Compound, Symmetry, System, Theory, Remark, Result, experiment
BiMnO₆W, Cc, absolute temperature 600 K, r2SCAN+U, -, a-axis lattice thermal conductivity 1.6 W/mK; lattice thermal conductivity along [010] 1.4 W/mK; phonon thermal conductivity parallel to c 1.1 W/mK, -
Ag₂NiO₄P, Pmn2₁, -, r2SCAN+U, -, V/N 13.1 Å^3/atom, -
Ni₂ScSn, P6₃/mmc, -, r2SCAN meta-GGA, -, density of states at the Fermi energy 0.57 per eV per atom, -
AgGa₃La₄, P4/mmm, -, r2SCAN meta-GGA, -, La–Ga nearest-neighbor distance 3.26 angstrom; La–Ag nearest-neighbor distance 3.30 angstrom, -
INaNiO₆, P312, absolute temperature 300 K, r2SCAN meta-GGA, -, lattice thermal conductivity (kL) 13 W/mK; lattice thermal conductivity κl in the absence of isotopic disorder 13 W/mK; κ_lat (grain size 100 nm) 8.6 W/mK; lattice thermal diffusivity αL 5.3 mm²/s; CV per unit volume 2.43 MJ/(m³ K); heat-capacity-weighted anharmonic phonon linewidth as a percentage of frequency 1.0, -
cubic Ag(111) grown on cubic Gd₂Sn₂O₇(110), -, -, r2SCAN+rVV10, this method failed a lab check: work of separation, work of interfacial separation 0.712 J/m^2, -
HfZr2S6, C2/m, at 300 K, r2SCAN+rVV10, -, median heat-carrier MFP 94 nm; thermal-conductivity-weighted median phonon group velocity 3.2 km/s; median τ of heat-carrying phonons 37 ps, -
Cu₃Fe₄CmO₁₂, Im3̄, -, r2SCAN+U, -, largest sphere-integrated spin magnetisation 6.59 μB, -
Ag₂F₈V, C2/m, -, r2SCAN meta-GGA, -, Curie–Weiss temperature 212 K, -
CaF₈Tl₂, C2/m, -, r2SCAN meta-GGA, -, mean Bader atomic volume of thallium 14.6 Å3; mean Bader atomic volume of calcium 12.2 Å3; mean Bader atomic volume of fluorine 16.1 Å3, -
Mg4HgS5, R3m, -, r2SCAN+SOC, -, intrinsic electrical conductivity divided by the relaxation time at 900 K 0.00015 ×10¹⁸ per Ω m s, -
α-O, C2/m, P = 6 GPa, HSE06+D3, -, a-axis lattice constant 5.178 angstrom; cell parameter along the b axis 2.974 angstrom; lattice parameter c 3.880 angstrom; crystallographic density Dx 2.108 g/cm³; shortest bond length from O to its first coordination sphere 1.206 angstrom; longest O bond length in the first coordination shell 1.206 angstrom, "O2 (α, C2/m) at ambient pressure: density 1538 kg/m³, or 1.538 g/cm³"
Li₂Mg₂NO₉P₃, P2₁3, "oxygen monovacancy (VO), on the 12b lattice site at 0.01, 0.89, 0.21", HSE06 hybrid DFT, further charges may be stable, (2+/0) charge transition level above the VBM 2.67 eV; (2+/0) charge transition level below the CBM 4.79 eV; (0/1-) charge transition level above the VBM 6.09 eV; (0/1-) charge transition level below the CBM 1.37 eV; (1-/2-) charge transition level above the VBM 6.63 eV; (1-/2-) charge transition level below the CBM 0.83 eV, -
FeMo₂O₈Rb, P3̄m1, -, DFT (PBE), -, spin magnetic moment μS on the iron atom 3.79 μB, FeMo2O8Rb (P-3): ordered moment 3.9 μB (for Fe)
GdLiO₁₂P₄, C2/c, -, r2SCAN meta-GGA, -, distance to the convex hull 0.0 meV per atom; cohesive energy (E_coh) 5.61 eV atom⁻¹; crystallographic density Dx 3.55 g/cm³, -
PrV2Al20, Fd-3m, "neutral Al vacancy, site 16c at 0 0 0, Al-rich", r2SCAN meta-GGA, -, defect formation energy without geometry optimisation 0.36 eV; ΔM_tot (excluding 4f moments) 0.0 μB, -
Ta4BSe5, C2/m, -, r2SCAN meta-GGA, -, mean Bader atomic volume of tantalum 13.4 Å3; mean Bader atomic volume of boron 12.4 Å3; mean Bader atomic volume of selenium 26.0 Å3, -
Mo2Al13, P-1, -, r2SCAN meta-GGA, -, volume-normalized absorption cross section of a small nanosphere in water (400–700 nm) 6.6 μm²/μm³; volume-normalized absorption cross section of a small nanosphere in water (700–1350 nm) 3.0 μm²/μm³, -
K₂PaPuSe₄, P2/m, -, r2SCAN+rVV10, -, Drude plasma frequency 0.73 eV; rms electron group velocity at EF 0.99 ×10⁵ m/s; bulk resistivity × electron mean free path 103 ×10⁻¹⁶ Ω m²; minimum plasma frequency 0.50 eV; largest principal plasma frequency 0.92 eV; resistivity–mean free path product along the best axis 65.7 ×10⁻¹⁶ Ω m², -
AgO₈P₂W, C2/m, -, r2SCAN+U, -, Curie–Weiss temperature 1.7 K, -
Ruddlesden-Popper Ba₂O₄Sn, I4/mmm, (001)-plane biaxial strain: -1.6%, DFT (PBEsol), -, static dielectric constant 18.3, -
AlAsBe₄Se₄, I4̄, -, r2SCAN meta-GGA, -, crystallographic density Dx 4.10 g/cm³; formation energy ΔEcp relative to the most competing phases 93 meV per atom; cohesive energy (E_coh) 3.96 eV atom⁻¹, -
BiCuOSe, P4/nmm, "(102) surface, ending in CuO over Se", r2SCAN meta-GGA, -, surface energy 0.46 J/m^2, -
Al₃Li₄NbO₈, P3m1, -, r2SCAN meta-GGA, -, crystallographic density Dx 4.02 g/cm³; formation energy ΔEcp relative to the most competing phases 81 meV per atom; cohesive energy (E_coh) 5.69 eV atom⁻¹, -
cubic Fe₄N(111) grown on hexagonal TaB₂(0001), -, -, r2SCAN+rVV10, -, work of interfacial separation 5.37 J/m^2; shortest interatomic distance across the interface 2.14 angstrom; contact potential difference V_CPD 0.783 eV, -
Sn2BiAs, R-3m, -, r2SCAN+rVV10, -, calculated Eg 0.00 eV, -
Li₄O₅Te, P1̄, -, r2SCAN meta-GGA, -, crystallographic density Dx 4.30 g/cm³; formation energy ΔEcp relative to the most competing phases -47 meV per atom; cohesive energy (E_coh) 4.19 eV atom⁻¹, -
α-quartz SiO2, P3221, Mg on Si's site next to interstitial K, r2SCAN meta-GGA, the host may rearrange around Mg_Si–K_i(+1); Mg_Si–K_i(+1) may not be converged, (1+/0) charge transition level above the VBM 1.02 eV, -
BiBrCdSe₂, C2/m, -, r2SCAN+rVV10 shifted to the HSE06 gap, -, n(589 nm) at 36° from c 3.12; index of refraction at 589 nm along a principal axis tilted 35° from a 3.56; index of refraction along b at a wavelength of 589 nm 3.71, -
ZnMo8O10, I41md, -, r2SCAN+rVV10, -, magnetic moment per atom 0.00 Bohr magnetons per atom, -
"junction between β-Ga1.75Al0.25O3 and β-Ga1.75In0.25O3, (2̄01) orientation, at the in-plane lattice constant of β-Ga1.75In0.25O3", -, -, a dielectric-dependent hybrid+SOC, -, CBO (β-Ga1.75In0.25O3 relative to β-Ga1.75Al0.25O3) -0.139 eV; calculated energy gap of β-Ga1.75Al0.25O3 4.966 eV; calculated energy gap of β-Ga1.75In0.25O3 4.757 eV, -
Fe3CoMn2, C2/m, +0.8% biaxial strain in the (001) plane, HSEsol, -, mean density of states in a window of roughly ±0.2 eV centred on EF 0.393 states/eV per atom; spin polarization around the Fermi energy -48.06 %; largest local magnetic moment (spin contribution) 3.541 μB, -